First-principles data

When trigonal Cd$_{3}$Zn$_{3}$S$_{4}$Se$_{2}$ (No. 156) is calculated with DFT (PBEsol) (remark: doubtful), the direction-averaged optical dielectric constant is 6.594, the lattice thermal conductivity at 300 K, averaged over x, y and z is 7.857 W m⁻¹ K⁻¹, the in-plane (⊥ c) lattice thermal conductivity at 300 K is 8.690 W m⁻¹ K⁻¹, the lattice thermal conductivity in the c direction at 300 K is 6.192 W m⁻¹ K⁻¹, the average κ$_{L}$ at 300 K (isotopically pure) is 8.128 W m⁻¹ K⁻¹ and the orientationally averaged refractive index in the long-wavelength limit is 2.568.
When ScLaO3 (C2/c) is calculated with DFT (PBEsol), the direction-averaged optical dielectric constant is 5.113 and the orientationally averaged refractive index in the long-wavelength limit is 2.261. When ScLaO3 (Pnma) is measured, the refractive index is 2.15 (film, ellipsometry at 400 nm).
When monoclinic Cs$_{3}$RbAu$_{2}$Bi$_{2}$ (No. 6) is calculated with DFT (PBEsol) (remark: doubtful), the direction-averaged optical dielectric constant is 8.384 and the orientationally averaged refractive index in the long-wavelength limit is 2.896.
When triclinic Ag$_{2}$Al$_{2}$Se$_{2}$TeS (No. 1) is calculated with DFT (r2SCAN), the direction-averaged optical dielectric constant is 6.300 and the orientationally averaged refractive index in the long-wavelength limit is 2.510.
We ran DFT (PBEsol) on BaTeI (Immm) (remark: doubtful) and found that its direction-averaged optical dielectric constant is 5.316 and its orientationally averaged refractive index in the long-wavelength limit is 2.306.
We ran DFT (PBEsol) on orthorhombic Zn$_{3}$CdTe$_{4}$ (No. 38) (remark: doubtful) and found that its direction-averaged optical dielectric constant is 8.356 and its orientationally averaged refractive index in the long-wavelength limit is 2.891.
We ran DFT (r2SCAN) on monoclinic Zn$_{2}$Si$_{2}$P$_{3}$As (No. 5) and found that its direction-averaged optical dielectric constant is 9.842 and its orientationally averaged refractive index in the long-wavelength limit is 3.137.
When monoclinic La$_{3}$YO$_{6}$ (No. 8) is calculated with DFT (r2SCAN), the direction-averaged optical dielectric constant is 4.384 and the orientationally averaged refractive index in the long-wavelength limit is 2.094.
When monoclinic MgBeH$_{2}$F$_{2}$ (No. 5) is calculated with DFT (PBEsol), the direction-averaged optical dielectric constant is 1.958 and the orientationally averaged refractive index in the long-wavelength limit is 1.399.
When rhombohedral K$_{2}$PbSe$_{2}$O$_{8}$ (No. 166) is calculated with DFT (r2SCAN), the direction-averaged optical dielectric constant is 3.078, the orientationally averaged refractive index in the long-wavelength limit is 1.754 and the extraordinary minus ordinary refractive index is -0.101.
When monoclinic Al$_{5}$P$_{2}$SbAs$_{2}$ (No. 5) is calculated with DFT (r2SCAN), the direction-averaged optical dielectric constant is 8.411 and the orientationally averaged refractive index in the long-wavelength limit is 2.900.
When cubic KTaO$_{3}$ (No. 221) (+1.2% shear strain between [001] and [110]) is calculated with DFT (PBEsol), the direction-averaged optical dielectric constant is 5.458 and the orientationally averaged refractive index in the long-wavelength limit is 2.336. When unstrained KTaO3 (Pm-3m) is measured, the electronic permittivity is 4.592. When unstrained KTaO3 (cubic, Pm-3m) is measured, the refractive index is 2.24 (single crystal, at 623 nm).
When rhombohedral CuGaC$_{4}$PN$_{3}$ (No. 160) is calculated with DFT (r2SCAN), the direction-averaged optical dielectric constant is 2.873, the orientationally averaged refractive index in the long-wavelength limit is 1.695 and the extraordinary minus ordinary refractive index is 0.238.
When trigonal KNaTiF$_{6}$ (No. 149) (+2% biaxial strain in the (10-10) plane) is calculated with r2SCAN+D3(BJ), the direction-averaged optical dielectric constant is 1.945 and the orientationally averaged refractive index in the long-wavelength limit is 1.395.
When tetragonal MgIn$_{2}$Se$_{4}$ (No. 82) is calculated with DFT (r2SCAN), the direction-averaged optical dielectric constant is 5.849 and the orientationally averaged refractive index in the long-wavelength limit is 2.418.
We ran DFT (PBEsol) on orthorhombic Rb$_{2}$AuAs (No. 63) (on the lattice of Cs2AuAs) (remark: doubtful) and found that its direction-averaged optical dielectric constant is 6.926 and its orientationally averaged refractive index in the long-wavelength limit is 2.632.